Computed values

| compound | space group | case | theory | remark | result | lab value |
|---|---|---|---|---|---|---|
| TlNiPuS3 | Cmcm, No. 63 | - | r2SCAN | - | spin polarization of the current 100 % | - |
| non-crystalline O-Sn (33.3 at.% Sn, balance O) | - | Cu-for-Sn substitution, site-averaged | r2SCAN | the same calculation in HSE06 failed its lab check; a learned potential made the glass | (0/1−) charge transition level above the VBM 0.52 eV; (1−/2−) charge transition level above the VBM 1.29 eV; (2−/3−) charge transition level above the VBM 2.84 eV; (0/2−) charge transition level above the VBM 0.91 eV | - |
| Mn2Fe3Co2 | C2/m | (110) surface, 11.4 Å film | PBEsol | - | work function φ 4.77 eV | - |
| Na2Fe(SO4)F3 | P21/m, No. 11 | - | r2SCAN+U | - | 2p orbital population per F atom (occupied states) 5.7; occupied F 2p band centre relative to the VBM -3.16 eV | - |
| Hf2Ni2Al | Cmmm, No. 65 | - | r2SCAN | - | intensity reflection coefficient at 450 nm 50 %; intensity reflection coefficient at 550 nm 50 %; intensity reflection coefficient at 633 nm 54 %; intensity reflection coefficient at 650 nm 55 % | - |
| weberite-type Ag2CoGaF7 | - | - | r2SCAN+U | - | heat of formation -2.15 eV per atom | - |
| Sc3Cu2ZnN | Fd-3m, No. 227 | - | PBEsol | - | net magnetization 0.00 Bohr magnetons per atom | - |
| non-crystalline SiCaAlON (22.5 at.% Si, 14 at.% Ca, 3.6 at.% Al, 50.9 at.% O and 9 at.% N) | - | - | r2SCAN+rVV10 | a learned potential made the glass | density 2.789 g/cm3; Young's modulus of elasticity 88.036 GPa; average cation coordination number 4.732; bond length averaged over all bonds 2.007 angstrom; energy of formation ΔEf -2.865 eV per atom | - |
| Ta4NiAl | P4/mcc, No. 124 | - | r2SCAN | - | bulk modulus K 204 GPa | - |
| LiAlTe2 | I-42d | electrons | HSE06+SOC | - | maximum power factor per unit relaxation time (PF/τ) at 300 K 10 ×10¹⁰ W/(m K² s); maximum power factor per unit relaxation time (PF/τ) at 600 K 37 ×10¹⁰ W/(m K² s); maximum power factor per unit relaxation time (PF/τ) at 900 K 66 ×10¹⁰ W/(m K² s) | - |
| K3CrPu2S6 | C2/m, No. 12 | - | r2SCAN shifted to the HSE06 gap | - | refractive index at 589 nm normal to the ab plane 2.25; refractive index n along [100] at λ = 589 nm 2.41; index of refraction along b at a wavelength of 589 nm 3.63 | - |
| Zr4RhCu | P4/mmm, No. 123 | - | r2SCAN | - | interstitial electron count per f.u. 0.36 | - |
| SrCuSn | P-6m2 | - | r2SCAN | - | cell volume per atom 26.3 Å³/atom | - |
| CuNi2AuIn2 | Cmmm, No. 65 | +1.5% [001] uniaxial strain | PBEsol | - | density of states within about 0.2 eV of the Fermi energy 0.597 states/eV per atom; energy relative to the unstrained structure 1.804 meV/atom; applied uniaxial stress (σ > 0 for tension) 2.429 GPa | - |
| Mn2Al9 | P21/c, No. 14 | - | r2SCAN | - | bulk modulus K 75 GPa | - |
| non-crystalline Si-N (37 at.% N, balance Si, 2.482 g/cm3) | - | - | r2SCAN+rVV10 | a learned potential made the glass | harmonic lattice specific heat CV at 500 K 0.910 J/(g K); harmonic lattice specific heat CV at 600 K 0.957 J/(g K) | - |
| Co6HfGe4 | P-6m2 | - | HSE06 | - | cell volume per atom 12.4 Å³/atom | - |
| trigonal MgCl2(0001)/tetragonal AgAlSe2(103) stack | - | - | r2SCAN+rVV10 | - | ideal work of separation 0.149 J/m^2; shortest film–substrate distance 3.39 angstrom; dipole-induced potential shift at the interface -0.0912 eV | - |
| CsRbGeBr4 | I4mm, No. 107 | (110) biaxial strain, ε = +2% | r2SCAN | - | lowest zone-center optical phonon frequency (negative if imaginary) -76.87 1/cm; average ε∞ 4.463; direction-averaged n(0) 2.113 | - |
| Li2In2SiSe6 | Cc, No. 9 | - | vdW-DF2 | - | theoretical bandgap 1.08 eV | band gap = 2.54 eV (powder) |
| Zr5S2 | C2/c, No. 15 | - | r2SCAN | - | single-crystal elastic constant C11 198 GPa; single-crystal elastic constant C12 76.3 GPa; single-crystal elastic constant C13 96.1 GPa; single-crystal elastic constant C22 188 GPa; single-crystal elastic constant C23 96.7 GPa; single-crystal elastic constant C33 210 GPa | - |
| Ca3CuGa3Sn2 | P-62m, No. 189 | - | r2SCAN | - | single-crystal elastic constant C11 89.7 GPa; single-crystal elastic constant C12 40.6 GPa; single-crystal elastic constant C13 27.9 GPa; single-crystal elastic constant C33 111 GPa; single-crystal elastic constant C44 45.5 GPa | - |
| EuSnTeO6 | P312, No. 149 | - | r2SCAN | without LO-TO splitting | top zone-centre optical mode 613 1/cm | - |
| AgBSe2 | P-1, No. 2 | at a temperature of 300 K | r2SCAN+rVV10 | - | third-order force as a percentage of the second-order force for classical thermal displacements 19; percentage contribution of four-phonon processes to the scattering of heat-carrying phonons 22; tunnelling contribution as a percentage of thermal conductivity 16 | - |